Calculations on HfTi₄Ru₅ (space group P4/mmm) with DFT-r2SCAN yield a σ_abs/V for a small spherical nanoparticle in water at λ = 400–700 nm of 6.8 μm²/μm³ and a σ_abs/V for a small spherical nanoparticle in water at λ = 700–1350 nm of 3.0 μm²/μm³. Calculations on C8H22N2O7 (space group P21) with r2SCAN+rVV10 yield an electron effective mass along a of 6.2 m_0, an effective electron mass along c* of 24 m_0 and an electron effective mass along b of 49 m_0. With DFT-HSE06, we obtain for VTe₄ (space group P4/mcc) a calculated lowest direct bandgap of 0.64 eV. Calculations on Sc3Co7B2 (space group R-3m) with DFT-r2SCAN yield a calculated band gap of 0.0 eV. With DFT-r2SCAN, we obtain for NiBeAs (space group F-43m) a density of 6.28 g/cm3, a ΔE vs. competing phases of 96 meV per atom, an atomisation energy per atom of 4.04 eV per atom and a density of states at the Fermi level of 0.35 per eV per atom. With r2SCAN + spin-orbit coupling, we obtain for C₄H₁₄F₅N₂Sc (space group Ibam) an energy separation of the spin-split valence bands of 0.00 meV, a valence-band linear Rashba/Dresselhaus spin-splitting coefficient of 0.00 eV Å, a magnitude of the conduction-band spin splitting of 0.00 meV and a k-linear conduction-band spin-splitting coefficient of 0.00 eV Å. Calculations on Y₂Al₃ (space group Cmce) with DFT-r2SCAN yield a number of 4d electrons per yttrium atom in filled states of 2.0, an Y 4d-band center vs. EF (occupied states) of -1.55 eV, a number of 3p electrons per aluminum atom in filled states of 2.4 and an Al 3p-band center vs. EF (occupied states) of -2.58 eV. With r2SCAN+rVV10, we obtain for germanium lead oxide glass (Ge₀.₈₄Pb₀.₁₆O₁.₈₄) (remark: a learned potential made the glass) a harmonic vibrational heat capacity per unit mass at 100 K of 0.193 J/(g K), a harmonic vibrational heat capacity per unit mass at 150 K of 0.270 J/(g K), a harmonic vibrational heat capacity per unit mass at 200 K of 0.329 J/(g K), a harmonic vibrational heat capacity per unit mass at 250 K of 0.377 J/(g K), a harmonic vibrational heat capacity per unit mass at 300 K of 0.413 J/(g K) and a harmonic vibrational heat capacity per unit mass at 400 K of 0.465 J/(g K). With DFT-r2SCAN, we obtain for SrGaGe3 (space group P21/m) a real dielectric function ε1(633 nm) of 9.5 and an absorptive part ε2 of the complex permittivity for 633 nm light of 17. Calculations on Ba₄AuGa (space group P4/mmm) with r2SCAN+rVV10 yield a ΔEf of -0.4 eV per atom. With DFT-r2SCAN, we obtain for CaSc2Pt2 (space group I4/mmm) a wavelength at the reflectance minimum of 400 nm and a reflectivity at the dip wavelength of 29 %. Calculations on a (102)-oriented Mg₂TeS surface (space group I-42d) with r2SCAN+rVV10 yield a surface ionization potential of 6.0 eV. With r2SCAN+rVV10 shifted to the HSE06 gap, we obtain for C₁₁H₁₂ClF₃N₂O₂RuS (space group P-1) a direct absorption edge (α = 1 μm⁻¹) of 4.13 eV, a calculated absorption onset relative to the band gap of 0.06 eV, a direct absorption edge (α = 10 μm⁻¹) of 4.56 eV, a direct-transition absorption coefficient α(589 nm) of 0.00 per μm and a limiting efficiency of a 0.5-micrometre-thick solar cell based on the direct absorption spectrum of 0.0 %. With DFT-r2SCAN, we obtain for a neutral N vacancy in CrHf2N4 (space group P63/mmc) (N-rich) an energy of formation of 0.7 eV. With r2SCAN+D3(BJ), we obtain for NaLiCdSiS₂Se₂ (space group P1) an electron effective mass of 0.25 m_0. Calculations on La₃MgN (space group Cmmm) with r2SCAN+rVV10 yield a number of 5d electrons per lanthanum atom in filled states of 2.1, a La 5d-band center vs. EF (occupied states) of -1.30 eV, a number of 4f electrons per lanthanum atom in filled states of 0.1, a La 4f-band center vs. EF (occupied states) of -1.68 eV, a number of 2p electrons per nitrogen atom in filled states of 3.9 and a N 2p-band center vs. EF (occupied states) of -3.00 eV. With DFT-r2SCAN, we obtain for Ca₅In₂N₄ (space group Cmce) an elastic modulus c44 of 50.7 GPa, an elastic modulus c55 of 57.5 GPa and an elastic modulus c66 of 40.3 GPa. With DFT-r2SCAN, we obtain for La₂Pt₃CuSn₄ (space group P-4m2) a Pt–Sn nearest-neighbor distance of 2.63 angstrom, a Cu–Sn nearest-neighbor distance of 2.66 angstrom and a La–Pt nearest-neighbor distance of 3.45 angstrom. Calculations on a (111)-oriented YMgAu₂ surface (space group Fm-3m) (top layer a half-occupied layer of Mg, then Au) with DFT-r2SCAN yield a WF of 3.8 eV. When Mn (I-43m) at ambient pressure is measured, the volume is 12.21 Å³/atom (298 K, diffraction). With DFT-PBEsol, we obtain for Mn (space group R-3m) (P = 15 GPa) a volume of 10 A^3/atom. With DFT-r2SCAN, we obtain for the (301) surface of VPt8 (space group I4/mmm) a WF of 5.5 eV. With DFT-r2SCAN, we obtain for MgZrTeO₆ (space group P-31c) (temperature: 600 K) a 3rd-order/2nd-order force ratio in percent for thermal displacements with classical statistics of 19, a four-phonon share of heat-carrying phonon scattering in per cent of 13 and a percentage of lattice thermal conductivity from wave-like tunnelling of 23. With PET-OMat-S (machine-learned potential), we obtain for InZr₃C₂ (space group P6₃/mmc) a shear modulus (VRH average) of 87.11 GPa, an isotropic Young's modulus in the Voigt–Reuss–Hill (VRH) scheme of 213.0 GPa, an elastic stiffness c11 of 273.2 GPa, an elastic stiffness c12 of 78.64 GPa, an elastic stiffness c13 of 54.83 GPa and an elastic stiffness c33 of 234.3 GPa. With DFT-r2SCAN, we obtain for CaHf₂Ir₃ (space group P4/mmm) a zz component of the Ca electric-field-gradient tensor in its principal axis system of -2.93 ×10²¹ V/m², a ηQ(Ca) of 0.00, a Ca quadrupolar coupling constant CQ (absolute value) of 2.89 MHz, a highest ν_NQR(Ca) of 0.620 MHz, a zz component of the Hf electric-field-gradient tensor in its principal axis system of 0.54 ×10²¹ V/m² and a ηQ(Hf) of 0.00. With DFT-r2SCAN, we obtain for FeRh₅Ga₂ (space group I4/mmm) an elastic modulus c11 of 328 GPa, an elastic modulus c12 of 148 GPa, an elastic modulus c13 of 196 GPa, an elastic modulus c33 of 292 GPa, an elastic modulus c44 of 137 GPa and an elastic modulus c66 of 115 GPa. With r2SCAN + spin-orbit coupling, we obtain for CB electrons in Bi₂Se₂S (space group R-3m) (remark: The undoped crystal's own electrons and holes change the coefficient by 10 μV/K or more up to 10¹⁸ per cm³ at 300 K, up to 10¹⁹ at 600 K and up to 10¹⁹ at 900 K, and the second set's often at heavier doping and lower temperature too. Those values hang on the gap, and on giving electrons and holes the same relaxation time. r2SCAN usually makes a gap too narrow. HSE06 gives these bands a gap of 0.13 eV) a Seebeck coefficient at 900 K and a carrier concentration of 1e+19 cm⁻³ of -94 uV/K and a Seebeck coefficient at 900 K and a carrier concentration of 1e+20 cm⁻³ of -118 uV/K. With DFT-r2SCAN, we obtain for Ca7HgHf12O32 (space group Cm) a B0 of 125 GPa. With DFT-r2SCAN, we obtain for Lu₃In₅O₁₂ (space group Ia-3d) a net magnetic moment μ of 0.0 μ_B/atom. Calculations on Cd4ZnTe5 (space group R3m) with r2SCAN+rVV10 yield a net magnetic moment μ of 0.0 μ_B/atom. With DFT-HSE06, we obtain for La₃SeS₂ (space group P-3m1) (using the Y₃SeS₂ cell parameters) a calculated band gap of 0.0 eV. Calculations on a (211)-oriented Cu₃Ga₅P₂Se₆ surface (space group I-43m) with r2SCAN+rVV10 (remark: may be polar) yield a specific surface energy of 0.9 J/m2. With r2SCAN+rVV10, we obtain for CoSi (001) with a Rh (001) overlayer (remark: this method failed its lab check) a W_sep of 4.60 J/m2, a work of adhesion (capped at twice the metal surface energy) of 4.60 J/m2 and a contact angle θ of 60 °.